DFT results

## rhombohedral Ba1 S3 Ti1 (R-3c, rhombohedral)
MACE-MPA-0 (machine-learned potential) results
remark: without LO-TO splitting
maximum zone-center phonon frequency (no LO-TO splitting): 384 cm-1
experiment: Ba1 S3 Ti1 (hexagonal room-temperature phase, P63cm): highest zone-centre phonon 385 cm⁻¹ (300 K, polarized Raman)

## HfP2S8 (P-4n2)
r²SCAN+rVV10 results
remark: without LO-TO splitting
maximum zone-center phonon frequency (no LO-TO splitting): 658 cm-1

## orthorhombic Al1 In3 P3 Sb1 (Pmm2, orthorhombic), biaxial ε∥ = +3%, (100) plane
vdW-DF2 results
remark: without LO-TO splitting
maximum zone-center phonon frequency (no LO-TO splitting): 314 cm-1

## orthorhombic Bi2 Ca1 O5 (Pbca, orthorhombic)
r2SCAN results
remark: without LO-TO splitting
maximum zone-center phonon frequency (no LO-TO splitting): 631 cm-1

## orthorhombic Br4 Li2 Mg1 (Cmmm, orthorhombic), under +1.5% shear between [100] and [001]
rVV10 results
remark: without LO-TO splitting
maximum zone-center phonon frequency (no LO-TO splitting): 336 cm-1

## cubic Hf1 Ir1 Mg1 Rh1 (F-43m, cubic)
HISS results
remark: without LO-TO splitting
maximum zone-center phonon frequency (no LO-TO splitting): 314 cm-1

## tetragonal Nb1 V1 W2 (P4/mmm, tetragonal)
HSE12 results
remark: without LO-TO splitting
maximum zone-center phonon frequency (no LO-TO splitting): 335 cm-1

## beta-Ni2As2O7 (C2/m)
r²SCAN+U results
remark: has imaginary modes; without LO-TO splitting
maximum zone-center phonon frequency (no LO-TO splitting): 1030 cm-1